crystal & symmetry & case & method & result & experimental value \\
\hline
AgSiF6 & P-1 & at 600 K & DFT-r2SCAN & median free path (heat carriers) 4.5 nm; median speed (heat carriers) 2.6 km/s; median lifetime (heat carriers) 1.8 ps & - \\
Sc3RuGa3 & C2/m, monoclinic & - & DFT-r2SCAN & states at the Fermi level 0.59 per eV per atom & - \\
MgMoN2 & P6_3/mmc, hexagonal & magnesium-site platinum (PtMg), 1 in 8 & PET-OMat-S (machine-learned potential) & substitution energy 6.16 eV & - \\
ordered YSn0.5Si0.5 & P2_1/m, monoclinic & - & DFT-r2SCAN & colour CIELAB (L*) 72; colour CIELAB (a*) -2; colour CIELAB (b*) -2; colour CIELAB (C*) 3 & - \\
Ga4SnSb2Te & I-42m, tetragonal & - & HSE06+D3 & volume 28.1 Å³/atom & - \\
half-Heusler MgNiSb & - & - & DFT-r2SCAN & shear modulus 49.2 GPa; Young's modulus 126 GPa; Poisson ratio 0.28; density 6.19 g/cm³; hydrostatic bulk modulus 93.2 GPa; universal anisotropy index 0.00 & - \\
Sr3BiP & Pnma & - & r2SCAN+rVV10 & electron density of states mass 0.16 m_e; effective density of conduction states at 300 K 1.6e+18 per cm³; distance to the next conduction band 0.44 eV; hole mass 1.0 m_e; hole density of states mass 1.1 m_e; effective density of valence states at 300 K 2.7e+19 per cm³ & - \\
KCu4AsS4 & P2_1, monoclinic & - & DFT-r2SCAN & volume 19.4 Å³/atom & volume 19.65 Å³/atom (293 K, diffraction) \\
cubic CuI(110)/SnSe(100) (Pnma) stack, lattice match 2 & - & - & r2SCAN+rVV10 & work of separation 0.226 J/m²; shortest distance across 2.36 Å; interface dipole 0.479 eV & - \\
SbNiF6 & R-3, rhombohedral & at 6 GPa & DFT-PBEsol & density of states within about 0.2 eV of the Fermi level 0.316 states/eV per atom; spin polarisation near the Fermi level -68.47 %; largest spin moment on one atom 1.500 μB & - \\
Ti3FeRh4 & C2/m, monoclinic & - & r2SCAN + SOC & magnetic anisotropy constant 0.42 MJ/m³; magnetic anisotropy energy 0.30 meV per magnetic atom; magnetic anisotropy field 3.2 T; magnetic hardness parameter 2.22; bound on the energy product 21 kJ/m³; spin magnetisation 0.33 T & - \\
CaLa2Te3 & Immm & - & r2SCAN+rVV10 & mean interband ε2 from 800 to 2500 nm 7.7 & - \\
CuIn2AsS2 (100) surface & I-4m2, tetragonal & 10.2 Å film & r2SCAN+D3(BJ) & surface energy 0.70 J/m2 & - \\
BaPr2Sc2O7 & P4_2/mnm, tetragonal & - & DFT-r2SCAN & rms displacement along one axis at 0 K (Ba) 0.037 Å; rms displacement along one axis at 0 K (Pr) 0.032 Å; rms displacement along one axis at 0 K (Sc) 0.039 Å; rms displacement along one axis at 0 K (O) 0.059 Å & - \\
HfCo6Ge6 & P6/mmm, hexagonal & - & DFT-r2SCAN & reflectance (450 nm) 47 %; reflectance (550 nm) 46 %; reflectance (633 nm) 45 %; reflectance (650 nm) 45 % & - \\
Bi2MgO6 & P4_2/mnm, tetragonal & hole-type charge carriers & HSE06 + SOC & Seebeck coefficient at 600 K (doping 1e+18 per cm³) 651 μV/K; Seebeck coefficient at 600 K (doping 1e+19 per cm³) 453 μV/K; Seebeck coefficient at 600 K (doping 1e+20 per cm³) 260 μV/K; Seebeck coefficient at 600 K (doping 1e+21 per cm³) 104 μV/K & - \\